Simulation summary

Task: estimate the PBEsol result for IrAl₂ [#123].
Answer: phonon-limited basal-plane resistivity at 300 K 7.976 uOhm cm, ρc (phonon-limited, 300 K) 15.73 uOhm cm, electron-phonon mass enhancement parameter λ 0.482 and electron mean free path (EMFP) at 300 K 15.16 nm

Task: estimate the HSE06 result for Li₄Cd₃ZnP₄ [#115].
Answer: calculated Eg^dir 1.62 eV

Q: What does r2SCAN give for Lu2Co11Zn6 [R-3m]?
A: The crystallographic density Dx is 9.09 g/cm3, the energy above the convex hull of competing phases is 57 meV/atom, the E_coh per atom is 3.76 eV per atom and the total DOS at the Fermi energy is 0.66 per eV per atom.

Task: estimate the PBE result for 2H-CuScO₂(11-20) (6.4 Å film).
Answer: surface electron affinity 2.13 eV

Q: What does MACE-MPA-0 (machine-learned potential) give for ordered Ta₀.₅Nb₀.₅N [#187]?
A: The incompressibility is 404 GPa.

Task: estimate the PBEsol result for TaCoNiAl [#99].
Answer: N(E) within ~0.2 eV of EF 0.645 states/eV per atom, mean Fermi speed 3.666 10⁵ m/s, isotropic shear modulus μ (Hill approximation) 96.47 GPa, Hill Young's modulus EH 250.8 GPa, C11 308.3 GPa and C12 154.3 GPa

Task: estimate the PBEsol result for SrCP₂ [#166].
Answer: harmonic mean of the directional hole effective masses 0.225 m_0, C11 32.71 GPa, C12 26.39 GPa, C13 24.20 GPa and C33 47.21 GPa

Task: estimate the r2SCAN result for CsOs3O9 [P6/mmm].
Answer: net spin moment 0.00 μB/atom

Q: What does HSE06 give for NaZnSb [#129]?
A: The formation energy is -0.40 eV per atom.

Task: estimate the r2SCAN result for Cs₃Ta₂Te₆ [#21].
Answer: crystallographic density Dx 5.25 g/cm3, E_coh per atom 3.73 eV per atom and total DOS at the Fermi energy 0.133 per eV per atom

Q: What does self-consistent phonons (a learned potential corrected by r2SCAN, on DFT's structure as the potential relaxed it when warm) give for matlockite (PbClF)?
A: The degree of anharmonicity σ at 300 K from SCPH, as relaxed with a machine-learning potential corrected to r²SCAN is 0.4.

Q: What does PET-OMat-S (machine-learned potential) give for B1 ZnSe?
A: The volume is 19.5 Å³ per atom.
In experiments on ZnSe (F-43m), the volume is 22.76 Å³/atom (diffraction).